[r²SCAN+rVV10] triclinic C24H32Cl2N8O2Pt in P-1, #2: calculated band gap = 2.56 eV
[DFT-r2SCAN] Cs2Al2O(OH)6 in Aea2: calculated band gap = 5.29 eV
[DFT-r2SCAN] Ni13Rh2 in P-1: calculated band gap = 0.00 eV
[DD-r²SCANH] monoclinic strontium orthoplumbate (Sr2PbO4) in P21/m, #11: calculated band gap = 4.36 eV [experimental value: Sr2PbO4 (orthorhombic Pbam): band gap = 1.75 eV (powder, 300 K, UV-Vis diffuse reflectance)]
[DFT-r2SCAN] CsV4S8 in C2: calculated band gap = 0.25 eV
[HSE12s] NiCu5 in P-3m1, (11-20) surface, 5.0 Å film: calculated band gap = 0.00 eV
[DFT-r2SCAN] trigonal CuAgF6 in P312, #149: calculated band gap = 0.75 eV
[G0W0 with spin-orbit coupling] scheelite-type barium molybdate in I41/a, #88: calculated band gap = 6.60 eV [experimental value: optical gap = 4.3 eV (scheelite, powder, solid-state synthesis at 900 C, crystallite size 154 nm, UV-Vis absorption)]
[DFT-HSE06] tetragonal Sn2InI5 in I4/mcm, #140: calculated band gap = 1.83 eV
[r²SCAN+rVV10] SrLaGa3 in Cmcm: calculated band gap = 0.00 eV
[DFT-HSE06] orthorhombic GaLiK2Sb2 in Ibam, #72: calculated band gap = 0.94 eV
[DFT-HSE06] monoclinic indium(III) oxide (In2O3) in C2/m, #12, on the lattice of Sc2O3: calculated band gap = 2.72 eV [experimental value: unstrained In2O3 (cubic, Ia-3): band gap = 2.8 eV]